Computed values

Experiment gives ThS (Fm-3m) a volume of 22.80 Å³/atom (diffraction) and a formation enthalpy of -94.5 kcal/mol (single crystal, 298 K). cubic ThS [#225] (compare: mixture) was studied in RPBE, where its volume calculated with the RPBE functional equals 23.72 A^3/atom and its formation energy computed using the RPBE functional equals -1.743 eV per atom.